Simulation summary

compound & space group & theory & remark & energy of formation [eV per atom] & observed \\
\hline
ScCrMnC$_{2}$ & C2/m & DFT-r2SCAN & - & -0.2 & - \\
Ti$_{4}$CoZn$_{3}$ & P4/mmm & DFT-HSE06 & - & -0.1 & - \\
LuCo3 & R-3m & DFT-r2SCAN & - & -0.2 & - \\
ScFeSi & Pnma & DFT-PBEsol & - & -0.8 & - \\
MoPt2-type VPt2 & Immm & HSE06, corrected for spin-orbit coupling & - & -0.7 & formation enthalpy = -111.6 kJ/mol (direct synthesis calorimetry at 1473 K) \\
CePt$_{5}$Sb & P$\bar{1}$ & DFT-r2SCAN & - & -0.8 & - \\
Rb$_{2}$PbHf$_{3}$O$_{8}$ & R3m & DFT-r2SCAN & - & -2.9 & - \\
ZrIrAl & P-62m & DFT-r2SCAN & - & -1.0 & - \\
Ba2Cu3Ge5 & Ibam & DFT-r2SCAN & - & -0.3 & - \\
La$_{3}$CCl$_{3}$ & I4$_{1}$32 & DFT-r2SCAN & - & -1.8 & - \\
KGe$_{2}$VCl$_{8}$ & P$\bar{1}$ & r2SCAN+U+rVV10 & - & -1.3 & - \\
LiMg$_{2}$TcN$_{4}$ & Pmn2$_{1}$ & DFT-r2SCAN & - & -0.7 & - \\
Sc6InGa & Pm-3 & DFT-r2SCAN & - & -0.3 & - \\
TiFeGe & P$\bar{6}$2m & DFT-r2SCAN & - & -0.5 & - \\
Ti$_{2}$TaNbCo$_{2}$Al$_{10}$ & I4/mmm & DFT-PBEsol & - & -0.3 & - \\
lanthana (La$_{2}$O$_{3}$) & R$\bar{3}$ & DFT (LDA) & - & -3.7 & La2O3 (P-3m1): formation enthalpy = -3.879 eV/atom \\
Mg$_{2}$Ir$_{5}$SnB$_{2}$ & P4/mbm & DFT-r2SCAN & - & -0.5 & - \\
MoZnAl$_{2}$ & I4/mmm & DFT-r2SCAN & - & -0.3 & - \\
SmDyNBrCl2 & C2/m & r2SCAN+rVV10 & - & -2.4 & - \\
Ba4Ni & Fdd2 & DFT-r2SCAN & - & 0.0 & - \\
Cs$_{3}$TaSe$_{4}$ & I$\bar{4}$2m & AM05 & doubtful: it includes the strain energy of another functional's geometry & -1.1 & - \\
monoclinic chromium trichloride & - & DFT-PBE & - & -1.2 & formation enthalpy = -560 kJ/mol (monoclinic) \\
Ge2MnTe4 & C2/m & DFT-PBEsol & - & -0.1 & - \\
KCaCrCl$_{6}$ & P$\bar{3}$1c & r2SCAN+U+rVV10 & - & -2.0 & - \\
Ti5WRu4 & P4/mmm & DFT-r2SCAN & - & -0.7 & - \\
Ti$_{5}$Pd & Cmmm & MACE-MPA-0 (machine-learned potential) & - & -0.2 & - \\
monoclinic lithium carbonate & - & B3LYP & - & -2.1 & formation enthalpy = -1215.9 kJ/mol (298 K) \\
TaPd$_{6}$Al & P4/mmm & DFT-HSE06 & - & -0.7 & - \\
ordered HgS$_{0.25}$Te$_{0.75}$ & R3m & PET-OMat-S (machine-learned potential) & - & -0.1 & - \\
ordered ZrGa$_{0.75}$Al$_{0.25}$ & Pmm2 & r2SCAN+SOC & - & -0.7 & - \\
LaY$_{2}$ZrN$_{4}$ & P2/m & DFT-r2SCAN & - & -1.8 & - \\
Rh$_{4}$NiPt$_{5}$ & P3m1 & DFT-HSE06 & doubtful: it includes the strain energy of another functional's geometry & -0.1 & - \\